Calculated properties

We ran HSE06+D3(BJ) on Ti2NbTe2 (space group I4/mmm) and found that its calculated band gap is 0.00 eV.
When Rb4Mg3MnF12 (rubidium magnesium manganese fluoride) (space group Im-3m, no. 229) is calculated with r²SCAN+U, the mean electron effective mass is 0.51 electron masses.
We ran MACE-MPA-0 (machine-learned potential) on the Mg-Pd-Cd compound Mg3Pd4Cd2 (space group P-3m1, no. 164) and found that its elastic constant C44 is 21.50 GPa, its Poisson's ratio (Hill average) is 0.376, its longitudinal speed of sound in a polycrystal is 3.783 km/s, its transverse speed of sound in a polycrystal is 1.687 km/s and its elastic Debye temperature is 218.5 K.
We ran r²SCANh on AgZn7Al7GeP8S8 (space group R3m) and found that its calculated band gap with spin-orbit coupling is 1.58 eV, its density is 3.42 g/cm³ and its energy above competing phases is 31 meV/atom.
We ran r²SCAN+U+rVV10 on AgCu2PdCl8 (silver copper palladium chloride) (space group P2/m, no. 10) and found that its energy above hull is 48 meV/atom and its density is 3.82 g/cm³.
When Hg1 Na2 S1 Se3 Sn1 (space group Cm, no. 8) is calculated with PET-OMAD-S (machine-learned potential), the shear modulus (Hill average) is 8.17 GPa, the Young's modulus (Hill average) is 22.17 GPa, the Poisson's ratio (Hill average) is 0.357, the longitudinal speed of sound in a polycrystal is 2.731 km/s, the transverse speed of sound in a polycrystal is 1.287 km/s and the elastic Debye temperature is 144.3 K.
We ran r²SCAN+rVV10 on Eu2SnS4 (europium tin sulfide) (space group Pbam, no. 55) and found that its unscreened plasma energy of free electrons is 1.19 eV, its least unscreened plasma energy over polarisations is 0.95 eV, its lowest plasmon is 1.09 eV, its width of clear window above plasmon is 0.00 eV, its sunlight absorbed by an opaque piece is 76 % and its daylight through a 10 nm film is 72 %.
When BBr3 (space group P63/m) is calculated with r²SCAN+rVV10, the nearest neighbours (B–Br) is 1.90 Å.
When the Ag-Au compound Ag3Au (space group Pmmm, no. 47) is calculated with r2SCAN, the plasma frequency is 8.36 eV, the rms Fermi velocity is 13.3 ×10⁵ m/s, the resistivity times mean free path is 9.70 ×10⁻¹⁶ Ω m², the lowest plasma frequency is 8.08 eV, the highest plasma frequency is 8.84 eV and the resistivity times mean free path along best axis is 8.43 ×10⁻¹⁶ Ω m².
Measurements on SnSe2 (P-3m1) find a smallest direct gap of 1.62 eV (CdI2 type (C6), direct transition, optical absorption), a band gap of 1.2 eV (300 K, optical absorption) and a density of 6.01 g/cm³ (trigonal). We ran HSE06+D3 on 1T-SnSe2 (space group P-3m1) and found that its calculated least direct gap is 1.84 eV, its calculated band gap with spin-orbit coupling is 1.08 eV, its density is 6.21 g/cm³ and its energy above competing phases is -63 meV/atom.
When the Eu-Ni-Al compound Eu2Ni2Al3 (space group C2/m, no. 12) is calculated with r2SCAN, the mean Bader charge (Eu) is 1.12 e, the mean Bader charge (Ni) is -2.29 e and the mean Bader charge (Al) is 0.79 e.
When ML WSi2N4 on a CoSi2(110) electrode is calculated with r²SCAN+rVV10, the unrelaxed work of separation is 0.343 J/m², the spacing is 3.472 Å, the work function of the contact is 5.056 eV and the change of vacuum level on adding the sheet is -0.424 eV.
We ran r2SCAN on B5 H1 O10 Sr2 (space group P2_1/c, no. 14) and found that its electron density of states mass is 0.71 m_e, its effective density of conduction states at 300 K is 1.5e+19 per cm³, its distance to the next conduction band is 0.30 eV, its hole mass is 12 m_e, its hole density of states mass is 11 m_e and its effective density of valence states at 300 K is 8.7e+20 per cm³.
When CaMgCo2Ge2 (calcium magnesium cobalt germanide) (space group P-3m1, no. 164) is calculated with r2SCAN, the electrons per atom (filled shells, Co 3d) is 8.0, the band centre from the Fermi level (filled shells, Co 3d) is -2.07 eV, the electrons per atom (filled shells, Ge 4s) is 1.6, the band centre from the Fermi level (filled shells, Ge 4s) is -8.99 eV, the electrons per atom (filled shells, Ge 4p) is 3.6 and the band centre from the Fermi level (filled shells, Ge 4p) is -3.12 eV.
We ran r2SCAN on the Pd-Au-Sn compound PdAu5Sn8 (space group I-4, no. 82) and found that its plasma frequency is 5.05 eV, its rms Fermi velocity is 7.75 ×10⁵ m/s, its resistivity times mean free path is 15.9 ×10⁻¹⁶ Ω m², its lowest plasma frequency is 4.86 eV, its highest plasma frequency is 5.41 eV and its resistivity times mean free path along best axis is 14.3 ×10⁻¹⁶ Ω m².
We ran r2SCAN on the Pt-Ag compound Pt5Ag3 (space group Amm2, no. 38) (+0.5% biaxial strain in the (001) plane) and found that its volume is 15.9 Å³ per atom.